Simulation summary

* cubic ZnSnF6 (zinc hexafluorostannate) in Fm-3m, cubic: LAK atomic volume 15.9 Å³/atom [experiment: ZnSnF6 (R-3): volume 13.55 Å³/atom (diffraction)]
* tetragonal Mn4Co3Po in P4mm, tetragonal: DFT (r2SCAN) formation enthalpy -0.09 eV per atom
* monoclinic Rb2InHCl6 in Cm, monoclinic: hybrid DFT (HSE06) theoretical energy gap 4.79 eV
* tetragonal K3CuO2 in P42/mnm, tetragonal: r²SCAN+U shear modulus μ 14 GPa, modulus of elasticity 37 GPa
* orthorhombic La3Al2 in Immm, orthorhombic: DFT (r2SCAN) R at λ = 450 nm 59 %, R at λ = 550 nm 62 %, R at λ = 633 nm 59 %, R at λ = 650 nm 58 %
* hexagonal Sc3Zr3RhTe2 in P-62m, hexagonal: DFT (r2SCAN) ρλ along the worst axis 70.7 ×10⁻¹⁶ Ω m², spin polarization of the current 15 %
* tetragonal AgAu6In2 in P42/mnm, tetragonal: DFT (r2SCAN) C11 153 GPa, C12 106 GPa, C13 120 GPa, C33 141 GPa, C44 31.8 GPa, C66 15.5 GPa
* trigonal Ru2BiO6 in P-31m, trigonal: HISS DOS near E_F (about ±0.4 eV) 0.432 states/eV per atom
* rhombohedral CdSnTe2 in R-3m, rhombohedral, cell parameters taken from MgSnTe2: mBEEF DOS near E_F (about ±0.2 eV) 0.246 states/eV per atom, mean Fermi velocity ⟨v_F⟩ 6.015 10⁵ m/s
* Hf5ZrZn4 in P4/mmm: DFT (r2SCAN) unscreened free-carrier plasma energy ħω_p 2.74 eV, minimum unscreened ħω_p over polarizations 1.17 eV, energy of the lowest plasmon mode 16.22 eV, absorptance averaged over the solar spectrum in the opaque limit 43 %, visible transmittance T_vis at a film thickness of 10 nm 19 %, energy width ΔE of the hyperbolic window 0.00 eV
* tetragonal LiMg2AlV4O8 in I-42d, tetragonal, neutral vanadium vacancy, V-rich: r²SCAN+U formation enthalpy 0.40 eV
* cubic ordered Co2Si0.75Ge0.25 in Pm-3m, cubic: DFT (PBEsol) ρ 7.232 g cm⁻³, average nearest-neighbor distance 2.262 Å, unit-cell edge length a 5.245 Å, avg. distance from Si to its 8 NNs 2.258 Å, avg. distance from Ge to its 8 NNs 2.311 Å